DFT results

NbPt2Ti in Cmmm, #65 by r²SCAN => mean Bader basin volume (Ti) 9.9 Å³, mean Bader basin volume (Nb) 13.3 Å³, mean Bader basin volume (Pt) 19.9 Å³
CSiTa3 in Cmcm, #63 by r²SCAN => thermal pressure at 300 K (a) 3.6 MPa/K, thermal pressure at 300 K (b) 4.2 MPa/K, thermal pressure at 300 K (c) 4.9 MPa/K
Co3Ru in I4/mmm by r²SCAN => site moments (Ru) 1.30 μB
Th3Pt4 in R-3 by r²SCAN => electrons per atom (filled shells, Th 6d) 2.7, band centre from the Fermi level (filled shells, Th 6d) -3.18 eV, electrons per atom (filled shells, Th 5f) 0.6, band centre from the Fermi level (filled shells, Th 5f) -2.65 eV, electrons per atom (filled shells, Pt 5d) 8.8, band centre from the Fermi level (filled shells, Pt 5d) -3.75 eV
Zr2NiGe2 in C2/m by r2SCAN with the coupling to phonons => Sommerfeld coefficient γ in r2SCAN, with any correction for spin-orbit coupling 12.50 mJ/(mol K²)
Al2Ga2GeO8 in C2/m, #12 by r²SCAN => energy above hull 5 meV/atom, cohesive energy 5.53 eV/atom, density 4.91 g/cm³
In7P3As4 in Imm2, neutral As-on-In antisite (site 2 of 4), 28-atom cell, from the pure elements by GGA-PBEsol => formation energy 1.65 eV
Li3PaPb2Se6 in C2/m, #12 by r2SCAN+rVV10 => electron density of states mass 22 m_e, effective density of conduction states at 300 K 2.6e+21 per cm³, distance to the next conduction band 0.12 eV, hole mass 0.48 m_e, hole density of states mass 0.61 m_e, effective density of valence states at 300 K 1.2e+19 per cm³
MnTe in I-4m2, #119 by DD-r2SCANH => net magnetic moment 0.00 μB/atom
ordered Ge0.875Si0.125 in Pm, #6, neutral Si-site vacancy (site 1 of 2), supercell of 32 atoms by HSE => calculated gap between filled and empty levels 0.000 eV
LuO3V perovskite, at p = 10 GPa by r²SCAN => largest spin moment on one atom 1.829 μB; vs measured: LuO3V (Pnma) at ambient pressure: ordered moment = 1.2 μB (single crystal, for V, single-crystal neutron diffraction and spherical neutron polarimetry)
PdAg2Bi in F-43m by r²SCAN => nearest neighbours (Ag–Ag) 2.93 Å, nearest neighbours (Pd–Ag) 2.93 Å, nearest neighbours (Pd–Bi) 2.93 Å